{"compound": "Cs2PtC2 (10-10) [P-3m1] on a ZrO2 (210) [Pca2_1] substrate", "method": "r2SCAN+rVV10", "work of separation per unit area [J/m²]": 0.87, "d_min (film–substrate) [Å]": 2.80, "interfacial dipole shift [eV]": -2.89}
{"compound": "Cs2SnTe3", "space_group": "P21/c", "system": "temperature: 300", "method": "r2SCAN+rVV10", "highest principal lattice thermal conductivity (LTC) at 300 K from an r2SCAN phonon BTE calculation [W/m·K]": 0.22, "isotopically pure average lattice thermal conductivity at 300 K (r2SCAN, BTE) [W/m·K]": 0.19, "four-phonon scattering fraction for heat-carrying modes at 300 K from the Boltzmann transport equation with r2SCAN [%]": 16.2, "phonon mean-free-path at a normalised accumulated thermal conductivity of 0.5 at 300 K (Peierls–Boltzmann equation, r²SCAN) [nm]": 10.4, "r2SCAN phonon thermal conductivity in the a direction at 300 K from Boltzmann transport theory [W/m·K]": 0.17, "component of the lattice thermal conductivity tensor along b at 300 K (DFT-r2SCAN, BTE) [W/m·K]": 0.19}
{"compound": "MoGe2", "space_group": "Pnma", "system": "dilute Sb solute", "method": "r2SCAN", "remark": "it replaces Ge; with a chemical potential of -0.14 eV for the replaced atom", "solution enthalpy referenced to the pure solute element [eV]": 0.37}
{"compound": "rhombohedral thallium bismuth disulfide (TlBiS2)", "space_group": "R-3m, rhombohedral", "method": "r2SCAN+rVV10", "vibrational free energy F_vib at T = 50 K [meV/atom]": 20, "vibrational free energy F_vib at T = 100 K [meV/atom]": 12, "vibrational free energy F_vib at T = 200 K [meV/atom]": -18, "vibrational free energy F_vib at T = 298 K [meV/atom]": -60, "vibrational free energy F_vib at T = 600 K [meV/atom]": -231, "vibrational free energy F_vib at T = 1000 K [meV/atom]": -518}
{"compound": "CsNa6Hg4", "space_group": "P4/mmm", "method": "r2SCAN", "mean atomic volume [Å³ per atom]": 37.5}
{"compound": "rhombohedral Ru4Ti3Sr2K6TeO24", "space_group": "R-3m, rhombohedral", "method": "r2SCAN", "mean atomic volume [Å³ per atom]": 11.9}
{"compound": "rhombohedral Al5Ag12Ba2", "space_group": "R-3m, rhombohedral", "method": "r2SCAN", "calculated energy gap [eV]": 0.00}
{"compound": "orthorhombic Al2ZnPt", "space_group": "Cmcm, orthorhombic", "method": "r2SCAN", "absorption cross section per particle volume (C_abs/V) for a small sphere immersed in water, 400 to 700 nm [μm²/μm³]": 13, "absorption cross section per particle volume (C_abs/V) for a small sphere immersed in water, 700 to 1350 nm [μm²/μm³]": 4.7}
{"compound": "tetragonal VZrO4", "space_group": "I4_1md, tetragonal", "method": "r2SCAN+U", "ΔEf [eV atom⁻¹]": -3.05}
{"compound": "monoclinic OsK2CsBr8", "space_group": "P2/m, monoclinic", "method": "r2SCAN+rVV10", "calculated energy gap [eV]": 0.00}
{"compound": "tetragonal Co3Fe", "space_group": "P4/nmm, tetragonal", "method": "r2SCAN", "plasma frequency ωp [eV]": 7.14, "RMS Fermi velocity [×10⁵ m/s]": 5.61, "figure of merit ρ0λ [×10⁻¹⁶ Ω m²]": 7.30, "lowest free-carrier plasma energy [eV]": 6.82, "largest principal value of ωp [eV]": 7.29, "best-axis ρλ [×10⁻¹⁶ Ω m²]": 6.33}
{"compound": "monoclinic Ru2NaRbO8", "space_group": "P2/c, monoclinic", "method": "r2SCAN", "E above hull [meV/atom]": 33, "cohesive energy per atom [eV atom⁻¹]": 4.26, "calculated density [g/cm³]": 3.68}
{"compound": "orthorhombic Mo4VSc2MnNi2Li6O16", "space_group": "P222, orthorhombic", "method": "HSE06", "remark": "the magnetic order is undecided", "net magnetization [μB/atom]": 0.06}
{"compound": "tetragonal Ru4FeTa5", "space_group": "P4/mmm, tetragonal", "method": "r2SCAN", "ε1 at 633 nm": 8.3, "dielectric loss factor ε″ at 633 nm wavelength": 22}
{"compound": "hexagonal diamond Si", "space_group": "P63/mmc", "method": "modified Tersoff (force field)", "mean atomic volume [Å³ per atom]": 20.0, "lab value": "Si (Fd-3m): volume = 20.02 Å³/atom (298 K, diffraction)"}
{"compound": "tetragonal rubidium calcium tantalate (RbCa2Ta3O10)", "space_group": "P4/mmm, tetragonal", "method": "r2SCAN", "bulk-to-shear modulus ratio": 2.89, "longitudinal elastic wave velocity (vl) [km/s]": 4.90, "speed of sound (transverse waves) [km/s]": 2.39, "average sound velocity [km/s]": 2.68, "ΘD [K]": 328, "κph,min [W/m·K]": 0.91}